Computed values

[HSE06 + spin-orbit coupling] monoclinic LaPO4, hole carriers: peak thermoelectric power factor per relaxation time at 300 K = 7.9 ×10¹⁰ W/(m K² s), peak thermoelectric power factor per relaxation time at 600 K = 13 ×10¹⁰ W/(m K² s), peak thermoelectric power factor per relaxation time at 900 K = 13 ×10¹⁰ W/(m K² s)
[r2SCAN+U] FeAsO4 [P-1]: B/G = 1.28, longitudinal elastic wave velocity (vl) = 4.36 km/s, transverse elastic wave velocity vt = 2.70 km/s, mean sound speed = 2.98 km/s, ΘD = 370 K, glass limit of κ_lat = 0.95 W/(m·K)
[PBEsol] CsK2InCl6 [R3], biaxially strained by +1% in the (0001) plane (remark: without LO-TO splitting): highest phonon wavenumber at q = 0 (without LO–TO splitting) = 259 cm-1
[r2SCAN+U] kosmochlor (NaCrSi2O6), (11-1)-oriented surface: surface energy σ = 1.30 J/m^2
[r2SCAN] CuCo4InSe8 [F-43m] (remark: signs depend on the cell's orientation): e14 coefficient = 0.20 C/m2
[r2SCAN+U] LiAgNpCl6 [P-31c]: minimum lithium–chlorine bond distance d_min = 2.58 Å, minimum neptunium–chlorine bond distance d_min = 2.62 Å, minimum silver–chlorine bond distance d_min = 2.76 Å
[r2SCAN] CuAl [P213]: mean atomic volume = 13.3 Å3/atom [observed: CuAl (C2/m): volume = 14.03 Å³/atom (diffraction)]
[r2SCAN+rVV10 with HSE06 band edges] Fe3C (010) on MgTa2O6 (101) (remark: this method failed a lab check: a barrier's change between two metals on one substrate): ΦBn = 0.34 eV, ΦBp = 4.10 eV
[r2SCAN] NbSbO5 [C2/c]: elastic constant C44 = 60.2 GPa, elastic constant C55 = 163 GPa, elastic constant C66 = 66.3 GPa, elastic constant C15 = 165 GPa, elastic constant C25 = -42.0 GPa, elastic constant C35 = -8.5 GPa
[PBEsol] Rb2Au2HfTe4 [C2/m]: D(E) averaged from about 0.2 eV below to about 0.2 eV above EF = 0.113 states/eV per atom
[HSE06+D3] ordered W0.5Mo0.5S2 [P-6m2]: calculated Eg = 1.31 eV [observed: W0.5Mo0.5S2 (alloy, P63/mmc): band gap = 1.4 eV (photoluminescence at ambient conditions)]
[r2SCAN] Ta4Nb2C3P3 [C2/c]: average Bader volume of Ta = 12.0 Å³, average Bader volume of Nb = 12.1 Å³, average Bader volume of C = 11.7 Å³, average Bader volume of P = 18.4 Å³
[GW (G0W0@r2SCAN)] ordered Ga0.875Al0.125P [F-43m]: calculated Eg = 2.41 eV
[r2SCAN] SrAg3Ti4O12 [Im-3]: Ag 4d electron count per atom (filled states) = 9.4, mean energy of the filled silver 4d states measured from the valence band edge = -3.29 eV, Ti 3d electron count per atom (filled states) = 1.9, mean energy of the filled titanium 3d states measured from the valence band edge = -4.04 eV, O 2p electron count per atom (filled states) = 5.0, mean energy of the filled oxygen 2p states measured from the valence band edge = -3.23 eV
[r2SCAN] BaMnZnF6 [P312]: maximum spin magnetic moment on a single atom = 4.609 Bohr magnetons
[r2SCAN] ordered Ba0.5Ca1.5Mg [P4/mmm]: logarithmic volume derivative of the magnetic moment = 1.03, incompressibility K = 18.4 GPa
[a learned potential, on a structure that the potential relaxed and DFT didn't] Cs4Zr3Te8 [R-3m]: MLIP-relaxed volume (no DFT relaxation) = 36.32 Å3/atom, MLFF formation energy E_form of the MLFF-optimised structure without DFT re-optimisation = -1.069 eV/atom, ML-potential decomposition energy (negative if stable, structure relaxed by the potential and not by DFT) = 117 meV atom⁻¹
[r2SCAN shifted to the HSE06 gap + spin-orbit coupling] Bi3(Se2O5)(SeO3)3F [P21]: index of refraction at 30° to the a-axis for a wavelength of 589 nm = 2.05, index of refraction along b at a wavelength of 589 nm = 2.07, n (λ = 589 nm, E at 37° to c) = 2.09
[r2SCAN+rVV10] ordered Ba0.5Sr0.5Cl2 [R-3m]: mean atomic volume = 30.1 Å3/atom
[HSE06] RuGa15Ge4Sb8Te4 [Cm]: calculated Eg = 0.31 eV
[r2SCAN] NiPd12Al3 [P4/mmm]: mean atomic volume = 14.4 Å3/atom
[r2SCAN] CaMgSc4O8 [R3m]: energy above the hull (EAH) = 99 meV atom⁻¹, E_coh per atom = 6.59 eV/atom, crystal density = 3.51 g/cm³
[r2SCAN] RbSnBi [I-42d], (001)-oriented surface: surface energy σ = 0.18 J/m^2
[r2SCAN+rVV10] Ba6Au3IBr2 [C2/m]: mean atomic volume = 38.8 Å3/atom
[HSE06] P-4m2 AlGaAs2(112) [zincblende (110)] on P-4m2 InGaAs2(100) [zincblende (110)], fit 4 (remark: not checked against measurements): VBO (AlGaAs2 relative to InGaAs2) = -0.45 eV, CBO (AlGaAs2 relative to InGaAs2) = 0.73 eV
[phonons at Γ and the response to a field (r2SCAN+rVV10)] Sr4As2O [I4/mmm]: static dielectric constant εs (AMSET input) = 31.0, effective polar-mode energy Epo = 23 meV
[optPBE-vdW] BaN6 [Fddd]: lowest optical-branch frequency at the BZ center (negative for an imaginary mode) = 38.47 cm-1
[r2SCAN] ZrSiP2 [Pm]: C_abs/V of a small sphere in water (400–700 nm) = 7.5 μm²/μm³, C_abs/V of a small sphere in water (700–1350 nm) = 2.3 μm²/μm³
[GFN1-xTB (tight binding)] SnSi4C3Ge2 [Imm2], -0.5% biaxial strain in the (100) plane: mean atomic volume = 16.2 Å3/atom
[HSE06] Y2Se3 [C2/m], +1.5% biaxial strain in the (001) plane: mean atomic volume = 29.4 Å3/atom
[DD-RSH-CAM] ordered Hf0.5Zr0.5O2 [Cmmm], substitutional Ti on the Zr site: zero-phonon line for hole capture in charge state -1 = 3.80 eV, Franck-Condon shift dFC for capture of a hole by a center of charge -1 = 1.35 eV, average phonon energy for hole capture in charge state -1 = 76 meV, lower bound on the Huang–Rhys factor S for hole capture in charge state -1 = 17.8, emission peak energy for radiative hole capture in charge state -1 = 2.45 eV
[r2SCAN] LaZn5 [P6/mmm], (10-10) surface: surface energy σ = 1.12 J/m^2